Values from experiment

CoFeMnSi (F-43m, Z = 4, 300 K, powder X-ray diffraction) was studied experimentally, and its unit cell volume equals 180.8 Å³.

Pd (face-centred cubic, Fm-3m, 4 atoms per cell, 300 K, x-ray diffraction) was studied experimentally, and its unit cell volume equals 58.77 Å³.

As measured, Na2Te (cubic, Fm-3m, Z = 4) is found to have a unit cell volume of 393.5 Å³.

CdEr2S4 (spinel, Fd-3m, 56 atoms per cell) was studied experimentally, and its unit cell volume equals 1368 Å³.